crystal & symmetry & system & functional & result & experiment \\
\hline
ordered In$_{0.75}$Al$_{0.25}$N & Pm & - & MACE-MPA-0 (machine-learned potential) & lowest optical phonon at the zone centre (negative if imaginary) 85.79 cm⁻¹ & - \\
AgGaGeSe4 & I-4 & - & DFT (PBEsol) & lowest optical phonon at the zone centre (negative if imaginary) 51.10 cm⁻¹ & - \\
YSc2AlN4 & Pmmm & - & PET-OMAD-S (machine-learned potential) & lowest optical phonon at the zone centre (negative if imaginary) -137.9 cm⁻¹ & - \\
Be$_2$Zn$_3$Se$_4$Te & R3m & (11-20) biaxial strain, ε = -2% & DFT (r2SCAN) & lowest optical phonon at the zone centre (negative if imaginary) 40.21 cm⁻¹ & - \\
Ga3AlPAs3 & P3m1 & +2% biaxial strain in the (0001) plane, other dimensions held & DFT (PBEsol) & lowest optical phonon at the zone centre (negative if imaginary) 49.42 cm⁻¹ & - \\
Ta$_3$Tl & P4/mmm & P = 4.5 GPa & hybrid DFT (HSE06) & lowest optical phonon at the zone centre (negative if imaginary) 115.0 cm⁻¹ & - \\
lakargiite (CaZrO$_3$) & - & - & DFT (r2SCAN) & lowest optical phonon at the zone centre (negative if imaginary) 91.45 cm⁻¹; mean electronic relative permittivity 4.264; long-wavelength refractive index (mean over directions) 2.065 & refractive index = 2.06 (orthorhombic perovskite, at 589 nm, greatest principal value) \\
PtNi$_3$ & R-3m & sheared by +4.5% between the [1-100] and [0001] axes & DFT (r2SCAN) & lowest optical phonon at the zone centre (negative if imaginary) 73.92 cm⁻¹ & - \\
Sb2O5 & Fdd2 & -1% biaxial strain in the (001) plane & DFT (PBEsol) & lowest optical phonon at the zone centre (negative if imaginary) 85.82 cm⁻¹; mean electronic relative permittivity 4.496; long-wavelength refractive index (mean over directions) 2.120 & unstrained Sb2O5 (C2/c): refractive index = 2 (at 589 nm) \\
ordered Mg$_{0.75}$Zn$_{0.25}$S & R-3m & - & PET-MAD-S 1.6 (machine-learned potential) & lowest optical phonon at the zone centre (negative if imaginary) 82.58 cm⁻¹ & - \\
MgAs$_2$ & I4$_1$22 & - & SevenNet-0 (machine-learned potential) & lowest optical phonon at the zone centre (negative if imaginary) 45.33 cm⁻¹ & - \\
ordered Ga$_{0.4}$Al$_{0.6}$As & I-4m2 & - & DFT (PBEsol) & lowest optical phonon at the zone centre (negative if imaginary) 64.07 cm⁻¹ & - \\
GeSb$_2$Te$_4$ & R3m & - & rVV10 & lowest optical phonon at the zone centre (negative if imaginary) 31.87 cm⁻¹ & - \\
Si$_5$C & P-6m2 & uniaxial ε_[1-100] = -3%, ε$_⊥$ = 0 & DFT (r2SCAN) & lowest optical phonon at the zone centre (negative if imaginary) 71.85 cm⁻¹ & - \\
L12 Pt$_3$Ge & - & - & DFT (r2SCAN) & lowest optical phonon at the zone centre (negative if imaginary) 24.71 cm⁻¹ & - \\
Zr$_6$Ti$_4$ZnAg & I4/mmm & - & DFT (PBEsol) & lowest optical phonon at the zone centre (negative if imaginary) 76.80 cm⁻¹ & - \\
SiAs & I4mm & - & DFT (LDA) & lowest optical phonon at the zone centre (negative if imaginary) 232.2 cm⁻¹ & - \\
Ba4CoCuSi6 & Fmm2 & - & SevenNet-0 (machine-learned potential) & lowest optical phonon at the zone centre (negative if imaginary) 31.29 cm⁻¹ & - \\
SrPb$_2$O$_2$I$_2$ & C2/m & - & optB88-vdW & lowest optical phonon at the zone centre (negative if imaginary) 33.42 cm⁻¹ & - \\
HfIr$_2$In & I4/mmm & - & PET-OMAD-S (machine-learned potential) & lowest optical phonon at the zone centre (negative if imaginary) 118.5 cm⁻¹ & - \\
ScCuSi & P6$_3$/mmc & (0001) biaxial strain, ε = +1.6% & DFT (r2SCAN) & lowest optical phonon at the zone centre (negative if imaginary) -165.0 cm⁻¹ & - \\
KNaNb$_2$O$_6$ & Pm & -2.25% (001) biaxial strain, out-of-plane dimension fixed & DFT (r2SCAN) & lowest optical phonon at the zone centre (negative if imaginary) 99.39 cm⁻¹; mean electronic relative permittivity 4.883; long-wavelength refractive index (mean over directions) 2.210 & Na0.5K0.5NbO3 (alloy, Amm2): refractive index = 2.247 (film, at 670 nm, in the basal plane, 298 K, waveguide refractometry); unstrained KNaNb2O6 (alloy, Amm2): electronic permittivity = 4.8 (99% dense, 295 K, oscillator fit to infrared reflectivity and THz spectra) \\
MgPdTe & F-43m & - & DFT (PBEsol) & lowest optical phonon at the zone centre (negative if imaginary) 123.9 cm⁻¹ & - \\
KAlGeO$_4$ & I-4 & - & DFT (PBEsol) & lowest optical phonon at the zone centre (negative if imaginary) 105.2 cm⁻¹; mean electronic relative permittivity 2.579; long-wavelength refractive index (mean over directions) 1.606; birefringence (extraordinary less ordinary index) -0.007 & - \\
GaO & Imm2 & uniaxial strain ∥ [010]: +0.5% & DFT (r2SCAN) & lowest optical phonon at the zone centre (negative if imaginary) 138.3 cm⁻¹; mean electronic relative permittivity 4.108; long-wavelength refractive index (mean over directions) 2.027 & - \\
KMg$_4$P$_3$ & R-3m & - & DFT (r2SCAN) & lowest optical phonon at the zone centre (negative if imaginary) 96.70 cm⁻¹ & - \\
SiGe$_4$C & P3m1 & P = 4.5 GPa & hybrid DFT (HSE06) & lowest optical phonon at the zone centre (negative if imaginary) 64.38 cm⁻¹ & - \\
ordered GaAs$_{0.4}$Sb$_{0.6}$ & Imm2 & lattice parameters set to Al$_5$As$_2$Sb$_3$ values & DFT (PBEsol) & lowest optical phonon at the zone centre (negative if imaginary) 48.80 cm⁻¹ & - \\
HfNbZnC & P-3m1 & - & SevenNet-l3i5 (machine-learned potential) & lowest optical phonon at the zone centre (negative if imaginary) 57.28 cm⁻¹ & - \\
rock-salt TaC & - & uniaxial strain ∥ [111]: -1.5% & PET-MAD-S 1.6 (machine-learned potential) & lowest optical phonon at the zone centre (negative if imaginary) 514.0 cm⁻¹ & - \\
hexagonal diamond Sn & P6$_3$/mmc & (0001) biaxial strain, ε = -1% & vdW-DF2 & lowest optical phonon at the zone centre (negative if imaginary) 27.05 cm⁻¹ & - \\
LuTiGa & P4/nmm & - & DFT (PBEsol) & lowest optical phonon at the zone centre (negative if imaginary) 76.54 cm⁻¹; resistivity from phonons at 300 K (in the basal plane) 60.62 μΩ cm; resistivity from phonons at 300 K (along c) 93.63 μΩ cm; electron-phonon coupling constant λ 0.418; electrons' mean free path at 300 K 2.703 nm & - \\